Computed values

According to BEEF-vdW, with its ensemble's spread, C15 ScIr2 (Fd-3m) has a ΔHf of -0.7 eV atom⁻¹. Measurements on ScIr2 (Fd-3m) find a formation enthalpy of -198.9 kJ/mol (powder, direct synthesis calorimetry). At the DFT (r2SCAN) level, Sc4Ir2Pt (R-3m) shows a ΔHf of -1.1 eV atom⁻¹. At the DFT (r2SCAN) level, Cs4K2CuSi2O8 (P42/mnm) shows a ΔHf of -2.2 eV atom⁻¹. At the r2SCAN+D3(BJ) level, Rh1 W1 (Pmma) shows a ΔHf of -0.1 eV atom⁻¹. According to DFT (r2SCAN), Ag1 Sc1 Y1 (I4mm) has a ΔHf of -0.2 eV atom⁻¹. According to DFT (r2SCAN), Hf1 O6 Si2 (C2/c) has a ΔHf of -3.3 eV atom⁻¹. According to r2SCAN+rVV10, Br6 Cd3 Hg3 Sb2 (P-3m1) has a ΔHf of -0.6 eV atom⁻¹. According to SOGGA, Au2 La1 Si2 (I4/mmm) has a ΔHf of -0.7 eV atom⁻¹. At the DFT (r2SCAN) level, Cu5 P3 Sr1 (Cmcm) shows a ΔHf of -0.4 eV atom⁻¹. According to DFT (r2SCAN), AgMn2TlTe4 (I-42m) has a ΔHf of -0.4 eV atom⁻¹. At the DFT (r2SCAN) level, Li4 Sc3 Se8 U1 (R-3m) shows a ΔHf of -1.7 eV atom⁻¹. At the DFT (r2SCAN) level, Rh3 Sr2 Zn1 (R-3m) shows a ΔHf of -0.4 eV atom⁻¹.